Computed values

beta-Y2Si2O7 [C2/m], Si 2p core level, reference: silicon, in space group 227 by DFT (r2SCAN) → core-level binding energy referenced to the VBM 99.34 eV, core-level shift (CLS) 0.55 eV, initial-state shift -1.70 eV, core-hole screening contribution to the binding energy shift 2.25 eV
alpha-TeI [P-1] by r²SCAN+rVV10 → electron effective mass 0.31 mₑ
CaSeO3 [Pnma] by DFT (r2SCAN) → E_above_hull 22 meV/atom, atomization energy per atom 4.64 eV/atom, mass density 3.85 g/cm3
CdLu4Pt [F-43m], neutral cadmium interstitial, 24-atom cell, from the pure elements by DFT (PBEsol) → energy of formation 1.46 eV
GaLiN4PY [I-4] by PBEsol ΔSCF, scaled to measurement → predicted lowest Ce³⁺ 4f → 5d excitation energy 2.86 eV
C15 Mn2U (110), UMn-terminated, with Mn beneath and, on the other side, Mn-terminated, with UMn beneath by DFT (r2SCAN) → γ_avg 1.72 J/m^2, mean direction-averaged surface stress (tensile positive) 0.6 N/m
Ga5Ni2Ti [I4/mmm] by DFT (r2SCAN) → unscreened Drude ħω_p 3.65 eV, lowest unscreened intraband plasma energy over electric-field directions 2.54 eV, energy of the lowest-lying plasmon 15.42 eV, opaque-surface solar absorptance α_sol 43 %, fraction of daylight transmitted by a 10-nm-thick film 15 %, width of the energy range where the principal components of Re ε differ in sign 0.00 eV
GeLa2Ni4Sb3 (201) [P-4m2], no spin by DFT (r2SCAN) → surface energy per unit area 1.10 J/m^2